First-principles data

With HSE06, we obtain for BiAgSeS [P3m1, #156] (on the lattice of YAgSeS) a theoretical smallest direct gap of 1.185 eV.
With mTASK, we obtain for CdZn3STe3 [R3m] a theoretical smallest direct gap of 2.290 eV.
Calculations on R-niobium(V) oxide [C2/m, #12] (+1% uniaxial strain along [010]) with HSE06 yield a theoretical smallest direct gap of 4.449 eV. Experiment gives unstrained Nb2O5 (orthorhombic T-phase, Pbam) a band gap of 3.42 eV (powder, UV-vis spectroscopy).
Calculations on K2NiF4-type Rb2MgF4 (+1% uniaxial strain along [100]) with HSE06 yield a theoretical smallest direct gap of 8.570 eV, an energy relative to the unstrained cell of 0.333 meV/atom and a uniaxial stress, positive in tension of 0.636 GPa.
Calculations on SeS2 [C2] with BEEF-vdW (remark: doubtful: it relaxed to a cell whose proportions differ from the given one's by over 8%) yield a theoretical smallest direct gap of 2.135 eV.
With r2SCAN+D3(BJ), we obtain for XeF4 [I4/m] (at 4 GPa) a theoretical smallest direct gap of 3.646 eV.
Calculations on Mg2CdO3 [C2/c, #15] (on the lattice of Mg2ZnO3) with HSE06 yield a theoretical smallest direct gap of 3.970 eV.
Calculations on Sc2BiSbO6 [R3, #146] with B3LYP yield a theoretical smallest direct gap of 4.826 eV.
With HSE03, we obtain for KBe2BO3F2 [R-3c] (+6.75% shear strain between [11-20] and [0001]) a theoretical smallest direct gap of 7.856 eV. Experimentally, unstrained KBe2BO3F2 (R32) has an optical gap of 8.43 eV (UV absorption edge).
With HSE06, we obtain for Ga2AlP3 [Cmc21, #36] a theoretical smallest direct gap of 2.509 eV.
Calculations on BeHgS2 [Pmc21] with HSE06 yield a theoretical smallest direct gap of 2.154 eV.
Calculations on InSe (indium monoselenide) [C2/m, #12] with rSCAN (remark: doubtful: the k-points may have missed a band edge, or a crossing of bands) yield a theoretical smallest direct gap of 1.763 eV. When InSe (rhombohedral, R3m) is measured, the smallest direct gap is 1.35 eV.